LiAuSe$_{2}$ (space group C2/c, monoclinic) | r2SCAN+rVV10 | magnetic moment: 0.00 Bohr magnetons per atom
RuO(PO$_{4}$) (space group C2/c, monoclinic) | hybrid DFT (HSE06) | computed energy band gap: 1.88 eV
Hg$_{3}$(SO$_{4}$)S$_{2}$ (space group Cm, monoclinic) | rev-vdW-DF2 | energy relative to competing phases: 11 meV per atom
LiFePO$_{5}$ (space group C2/m, monoclinic) | r2SCAN+U | volume: 11.2 A^3/atom
TaMnBe (space group Cmcm, orthorhombic), double counting: fixed, kelvin: 600 | PBEsol+DMFT at 600 K with a fixed double counting, paramagnetic | DMFT gap in the paramagnetic phase: 0.0 eV | effective mass enhancement from dynamical mean-field theory: 1.3 | DMFT Sommerfeld coefficient C$_{el}$/T per formula unit: 6.4 mJ/(mol K²) | largest persistent on-site moment along one axis in the paramagnetic DMFT solution: 0.4 Bohr magnetons | maximum instantaneous local moment along a single axis (DMFT): 2.05 Bohr magnetons
CuCl$_{2}$ (space group C2/c, monoclinic) | DFT (r2SCAN) | volume: 22.6 A^3/atom; vs observed: CuCl2 (C2/m): volume = 21.92 Å³/atom (diffraction)
LiC$_{2}$N$_{3}$ (space group Cmc2$_{1}$, orthorhombic) | DFT (r2SCAN) | enthalpy of formation: 0.14 eV per atom
Ra2ZnTeO6 (space group Fm-3m) | DFT (r2SCAN) (remark: without LO-TO splitting) | highest phonon wavenumber at q = 0 (without LO–TO splitting): 657 cm-1
MnCrS$_{2}$ (space group C2/m, monoclinic) | r2SCAN+rVV10 | magnetic moment: 0.00 Bohr magnetons per atom
tetragonal TlSe | hybrid DFT (HSE06) | computed minimum direct band gap: 1.23 eV; vs observed: smallest direct gap = 0.99 eV (in the basal plane, polarised optical measurement)
YCr$_{2}$Si$_{2}$C (space group P4/mmm, tetragonal) | DFT (r2SCAN) | hyperbolic bandwidth: 0.00 eV | C* (CIE L*C*h): 3 | lightness in CIE L*a*b* colour space: 74 | CIE a*: -3 | CIELAB b*: 0.00 | minimum plasma energy over polarizations: 2.29 eV
Br|Ge4Si2|Br at −3% strain with 12×10¹² electrons per cm² | LDA (charged gate) | electric-field-induced band gap shift: 182 meV | capacitance-equivalent thickness t$_{CET}$: 1.62 nm
BN (space group Fmm2, orthorhombic), (010) biaxial strain, ε$_{∥}$ = +3%, ε$_{⊥}$ = 0 | HSE06@PBE | computed energy band gap: 4.43 eV; vs observed: unstrained BN (hexagonal, P63/mmc): band gap = 6.4 eV (approximate)
LiNiP (space group P4/nmm, tetragonal) | r2SCAN+rVV10 | enthalpy of formation: -0.64 eV per atom
BaNiP$_{2}$ (space group P2$_{1}$/c, monoclinic) | DFT (r2SCAN) | mass per unit volume: 4.86 g/cm^3 | energy relative to competing phases: 123 meV per atom | E$_{coh}$: 4.18 eV per atom | density of states at the Fermi energy: 0.02 per eV per atom
Mg$_{3}$BN$_{3}$ (space group P4/mmm, tetragonal) | the study of doping limits (r2SCAN, against HSE06's band edges) | E$_{CBM}$ − E$_{pin}$ for n-type doping: -0.79 eV | VBM-referenced Fermi energy at the hole-doping limit: 0.09 eV